AgBiCr2O8 [I-4], holes by r²SCAN + SOC (remark: The undoped crystal's own electrons and holes change the coefficient by 10 μV/K or more up to 10¹⁹ per cm³ at 900 K, and the second set's often at heavier doping and lower temperature too. Those values hang on the gap, and on giving electrons and holes the same relaxation time. r2SCAN usually makes a gap too narrow. HSE06 gives these bands a gap of 2.28 eV; The holes are so heavy that they may hop rather than move in bands, which the calculation assumes) -> S (300 K, doping 1e+18 cm⁻³) 763 μV K⁻¹, S (300 K, doping 1e+19 cm⁻³) 565 μV K⁻¹, S (300 K, doping 1e+20 cm⁻³) 367 μV K⁻¹, S (300 K, doping 1e+21 cm⁻³) 175 μV K⁻¹
orthorhombic CrMoNb₂ [Immm] by r2SCAN -> magnetic moment per atom 0.0 μ_B/atom
Na2CuAuTe2 [P-6m2] by r²SCAN+rVV10 -> modulus of the copper nuclear quadrupole coupling e²Qq/h 31.3 MHz, max. NQR freq. (Cu) 15.6 MHz
tetragonal MoGaO₄ [I4₁md] by r²SCAN+U -> maximum local moment m_max 0.54 μB, spontaneous magnetization 0.00 T, energy gain of the FM state over the most stable alternative spin configuration -9 meV per magnetic atom
cubic La₂BaO₄ [Fd3̄m] by r2SCAN -> average volume per atom 21 Å^3/atom
rhombohedral VN₂S₆ [R3], +2.25% biaxial strain in the (0001) plane, other dimensions held by r²SCAN+D3(BJ) -> softest optical mode frequency at q = 0 (negative if unstable) 122.9 cm⁻¹
L21 GaTiCo₂, (111) surface, a half-occupied layer of Ti termination above Co by r2SCAN -> Δz of surface Ti (positive away from the slab center) -0.17 Å
monoclinic Co₄MgO₈ [C2/m] by r²SCAN+U -> ΔE_hull 113 meV per atom, crystallographic density Dx 5.10 g cm⁻³
hexagonal TbPrH₂I₄ [P6̄m2] by r²SCAN+rVV10 -> VB1–VB2 splitting 0.31 eV
tetragonal Cr₇Ge [P4/mmm] by r2SCAN (remark: the magnetic order is undecided) -> magnetic moment per atom 0.4 μ_B/atom
cubic TaZr₃C [Pm3̄m], on the lattice of Ti3TaC by HISS (remark: without LO-TO splitting) -> highest Γ-point phonon frequency 724 cm⁻¹
interface of LaSc₀.₅Lu₀.₅O₃ with LaScO₃, coherently strained to (001)-oriented LaSc₀.₅Lu₀.₅O₃ by a dielectric-dependent hybrid + SOC -> theoretical band gap of the first layer 6.315 eV, theoretical band gap of the second layer 6.073 eV
B2 AgMg by optB88-vdW -> formation energy per atom -0.3 eV/atom [measured: formation enthalpy = -36.9 kJ/mol (at 273 K, by solution calorimetry)]
triclinic zinc metavanadate (ZnV₂O₆) [P1̄], electrons by r²SCAN + SOC -> S (900 K, doping 1e+18 cm⁻³) -798 μV K⁻¹, S (900 K, doping 1e+19 cm⁻³) -600 μV K⁻¹, S (900 K, doping 1e+20 cm⁻³) -402 μV K⁻¹, S (900 K, doping 1e+21 cm⁻³) -204 μV K⁻¹
K4Pm3AcO8 [R-3m] by r²SCAN shifted to the HSE06 gap (remark: 4f levels left out) -> optical absorption edge at 1 μm⁻¹ (direct transitions only) 4.99 eV, theoretical absorption threshold measured from the band-gap energy 0.07 eV, optical absorption edge at 10 μm⁻¹ (direct transitions only) 5.53 eV, absorption coefficient at 589 nm from direct transitions 0.00 per μm, photovoltaic efficiency limit of a 0.5 μm film from direct optical transitions 0.0 %
51.3ZnO·28.7GeO₂·17.4WO₃·2.6Al₂O₃ glass by r²SCAN+rVV10 (remark: a learned potential made the glass) -> isochoric specific heat capacity from harmonic phonons at 100 K 0.206 J/g·K, isochoric specific heat capacity from harmonic phonons at 150 K 0.290 J/g·K, isochoric specific heat capacity from harmonic phonons at 200 K 0.354 J/g·K, isochoric specific heat capacity from harmonic phonons at 250 K 0.402 J/g·K, isochoric specific heat capacity from harmonic phonons at 300 K 0.439 J/g·K, isochoric specific heat capacity from harmonic phonons at 400 K 0.489 J/g·K
tetragonal Bi₃AlHf₂ [P4̄m2] by r2SCAN -> reflectance dip wavelength 690 nm, reflectance at the local minimum of the reflection spectrum 46 %
orthorhombic manganese telluride (MnTe) [Pnma] by r²SCAN+rVV10 -> size of the spin moment per manganese atom with spin-orbit interaction included 4.27 μB
Sn4Se3S [Pm] by HSE06 -> theoretical minimum direct band gap 1.35 eV, theoretical fundamental gap including spin–orbit effects 0.96 eV [measured: Sn4Se3S (alloy, Pnma): band gap = 0.94 eV (300 K)]
cubic calcium fluoride, vanadium replacing Ca by HSE06 -> free-to-bound emission linewidth at 300 K (hole capture in charge state 0) 0.87 eV
trigonal Ir₂AgSc₃ [P3̄m1] by PBEsol -> electronic DOS in a window of about ±0.4 eV centered on the Fermi energy 0.501 states/eV per atom, ScIr–ScAg mixing energy (Pm3̄m endmembers as reference) -8.932 meV per atom
tetragonal HgPb₄STe₄ [I4mm] by PBEsol -> electronic DOS in a window of about ±0.2 eV centered on the Fermi energy 0.351 states/eV per atom
zincospiroffite (Zn₂Te₃O₈), C replacing O, site 8f at 0.24 0.52 0.46 by r²SCAN with HSE06 band edges (remark: further charges may be stable) -> (4+/2+) thermodynamic transition level above the valence band edge 1.59 eV, (4+/2+) thermodynamic transition level below the conduction band edge 3.16 eV
orthorhombic Mo₅TeO₁₆ [Pma2] by r2SCAN -> bulk modulus B 74 GPa